crystal; symmetry; case; method; remark; result; experiment
K₃NaIr₂O₉; P6₃/mmc, #194; -; r2SCAN; -; net moment 0.00 μB per atom; -
BaCa₆O(PO₄)₄; R3̄m, #166; -; r2SCAN; has imaginary modes; "most imaginary phonon frequency -46 cm-1; highest phonon frequency 1137 cm-1; highest longitudinal phonon frequency at gamma 1137 cm-1"; -
Nb₁₂RuIn₃; Pmmm, #47; -; r2SCAN; -; states at the Fermi level 0.85 per eV per atom; -
C38-type manganese aluminum germanide; -; double counting: fixed, bands: r2scan, kelvin: 600; r²SCAN+DMFT at 600 K with a fixed double counting, paramagnetic; -; "paramagnet's gap by DMFT 0.0 eV; paramagnet's largest lasting local moment along one axis by DMFT 1.61 μB; largest instantaneous local moment along one axis by DMFT 2.37 μB"; MnAlGe (P4/nmm): band gap = 0 eV (metallic, no gap)
Sc₃HfPt₂; Pmc2₁, #26; -; r2SCAN; -; "permittivity at 633 nm (ε1) 3.5; permittivity at 633 nm (ε2) 19"; -
VCoIr; P6₃/mmc, #194; -; r2SCAN; -; energy of formation -0.36 eV per atom; -
ScGaAl₂O₆; C2/c, #15; -; r2SCAN; -; "mean Bader charge (Sc) 2.12 e; mean Bader charge (Ga) 2.03 e; mean Bader charge (Al) 2.56 e; mean Bader charge (O) -1.55 e"; -
LiGaHfCl₆; P3̄1c, #163; -; r²SCAN+rVV10; -; "hole mass (in the ab plane) 0.88 m_e; hole mass (along c) 0.68 m_e"; -